DFT results

Compound & Space group & System & Method & V/N [Å³ per atom] & observed \\
\hline
AuAgIr$_{2}$Y$_{4}$C$_{2}$ & I4/mmm & - & PET-OMat-S (machine-learned potential) & 19 & - \\
Pd$_{2}$LaCa$_{2}$ & P2$_{1}$/m & - & r²SCAN & 28 & - \\
GeSnO & P3m1 & - & LDA & 17 & - \\
Y$_{5}$AsTe$_{4}$ & I4/mmm & - & r2SCAN+rVV10 & 28 & - \\
Ga$_{4}$CdP$_{4}$Se & R3m & -0.5% [0001] uniaxial strain & GGA-PBEsol & 21 & - \\
C$_{28}$H$_{28}$Cl$_{2}$Sn$_{2}$ & P-1 & - & r2SCAN+rVV10 & 11 & - \\
silver aluminum telluride & Pmn2$_{1}$ & biaxially strained by -0.8% in the (100) plane & LDA & 29 & unstrained AgAlTe2 (I-42d): volume 29.31 Å³/atom (diffraction) \\
Pt$_{2}$Co$_{5}$Mn & I4/mmm & - & r²SCAN & 13 & - \\